First-principles data

trigonal platinum ditelluride (PtTe2) (space group P-3m1) | r2SCAN+rVV10 | shear modulus: 35 GPa | Young's modulus: 87 GPa
tetragonal Ba2CaAu3Sn4 (space group P-4m2) | r²SCAN | shear modulus: 18.5 GPa | Young's modulus: 49.9 GPa | Poisson ratio: 0.35 | density: 8.13 g/cm³ | hydrostatic bulk modulus: 53.9 GPa
trigonal BaNbVO6 (space group P3) | r²SCAN | shear modulus: 36.4 GPa | Young's modulus: 95.8 GPa | Poisson ratio: 0.32 | density: 4.69 g/cm³ | hydrostatic bulk modulus: 80.2 GPa | universal anisotropy index: 2.0
Sr2YNbO6 (space group Fm-3m) | r2SCAN+rVV10 | shear modulus: 66 GPa | Young's modulus: 173 GPa
tetragonal Ta5Mo4Cr (space group P4/mmm) | r²SCAN | shear modulus: 77.4 GPa | Young's modulus: 208 GPa | Poisson ratio: 0.34 | density: 13.6 g/cm³ | hydrostatic bulk modulus: 223 GPa | universal anisotropy index: 0.52
monoclinic Sr2AgAuO4 (space group C2/m) | r²SCAN | shear modulus: 33.6 GPa | Young's modulus: 89.9 GPa | Poisson ratio: 0.34 | density: 7.23 g/cm³ | hydrostatic bulk modulus: 91.2 GPa | universal anisotropy index: 0.71
monoclinic Ba3Sn2P4 (space group P21/c) | r2SCAN+rVV10 | shear modulus: 25 GPa | Young's modulus: 64 GPa
tetragonal Ni9IrZn2 (space group P4/mmm) | r²SCAN | shear modulus: 92.9 GPa | Young's modulus: 242 GPa | Poisson ratio: 0.30 | density: 10.5 g/cm³ | hydrostatic bulk modulus: 205 GPa | universal anisotropy index: 1.1
tetragonal Ta4FePt (space group P4/mcc) | r²SCAN | shear modulus: 78.0 GPa | Young's modulus: 210 GPa | Poisson ratio: 0.35 | density: 16.2 g/cm³ | hydrostatic bulk modulus: 228 GPa | universal anisotropy index: 0.46
trigonal CsFeMoO5 (space group P31) | r²SCAN | shear modulus: 5 GPa | Young's modulus: 14 GPa
cubic Co2HfGa (space group Fm-3m) | r²SCAN | shear modulus: 95.3 GPa | Young's modulus: 239 GPa | Poisson ratio: 0.26 | density: 11.1 g/cm³ | hydrostatic bulk modulus: 164 GPa | universal anisotropy index: 0.16
Y12Cu6Bi (space group Im-3) | r²SCAN | shear modulus: 21.9 GPa | Young's modulus: 58.1 GPa | Poisson ratio: 0.32 | density: 5.61 g/cm³ | hydrostatic bulk modulus: 54.6 GPa | universal anisotropy index: 0.55
monoclinic Co3Pt7 (space group C2/m) | r²SCAN | shear modulus: 96.3 GPa | Young's modulus: 255 GPa | Poisson ratio: 0.32 | density: 18 g/cm³ | hydrostatic bulk modulus: 241 GPa | universal anisotropy index: 0.51
B2 YAg | r²SCAN | shear modulus: 30.5 GPa | Young's modulus: 80.2 GPa | Poisson ratio: 0.32 | density: 6.86 g/cm³ | hydrostatic bulk modulus: 72.5 GPa | universal anisotropy index: 0.12 [measured: bulk modulus = 70.1 GPa (single crystal, from measured single-crystal elastic constants)]
cubic SrIrAs (space group P213) | r2SCAN+rVV10 | shear modulus: 26 GPa | Young's modulus: 71 GPa
tetragonal CsNiO2 (space group I-42d) | r2SCAN+U | shear modulus: 27 GPa | Young's modulus: 71 GPa